Computed values

At the HSE06 level, tetragonal As1 H1 Si1 in No. 82 shows a calculated smallest direct gap of 2.67 eV. According to HSE06, TlBa2BiS4 in Cm has a calculated band gap of 1.80 eV. At the PBEsol level, antifluorite Na2Se shows a unit-cell edge length a of 6.781 Å, a theoretical density of 2.662 g/cm3, a mean nearest-neighbour distance of 2.936 Å, a minimum distance from Na to its nearest neighbors of 2.936 Å and a longest Na–neighbour distance in the first coordination sphere of 2.936 Å. When it is measured, a = 6.823 Å (antifluorite) and the density is 2.62 g/cm³ (298 K). According to PBE, orthorhombic Cu1 In1 Ni1 Sn1 in No. 25 has a calculated band gap of 0.00 eV. According to WC, rock-salt ScN (+2.25% equibiaxial strain in (001), other strain components zero) has an average DOS within approximately ±0.2 eV of the Fermi level of 0.025 states/eV per atom, a strain energy of 17.82 meV/atom and an avg. in-plane stress (+ = tension) of 10.48 GPa. According to PBEsol+DMFT at 600 K with a fixed double counting, tetragonal Be1 Ni2 Pd2 in No. 139 (double counting: fixed, kelvin: 600) has a minimum of the magnetic-ion character at the VBM and at the CBM (DMFT, 0 if gapless or if the gap is set by a wide band) of 0.0 %. At the r²SCAN level, Lu3YB4 in P-6m2 shows a theoretical density of 8.72 g/cm3, a decomposition energy ΔEd (compound minus competing phases) of 50 meV/atom, an E_coh per atom of 5.76 eV atom⁻¹ and an electronic density of states at the Fermi level N(EF) of 0.38 per eV per atom. According to PBEsol, NaCl-type RbBr has a bulk elastic modulus of 14 GPa. As measured, it has a bulk modulus of 13 GPa (rocksalt, 293 K). At the PBEsol level, TlCd in P4/mmm shows a bulk elastic modulus of 40 GPa. According to BLYP, cubic Hf1 Rh3 in No. 221 has an average DOS within approximately ±0.2 eV of the Fermi level of 0.862 states/eV per atom and a Fermi-surface average of vF of 4.473 10⁵ m/s. According to r²SCAN, anti-NiAs-type NbN (pressurized to 12 GPa) has a basal-plane ρλ of 27.29 10⁻¹⁶ Ω m² and a ρ0 × λ (∥ c) of 19.25 10⁻¹⁶ Ω m². At the r²SCAN level, cubic Ca1 Cl2 in No. 225 shows a mean atomic volume of 25.1 A^3/atom. When Ca1 Cl2 (Pnnm) is measured, the volume is 28.09 Å³/atom (diffraction).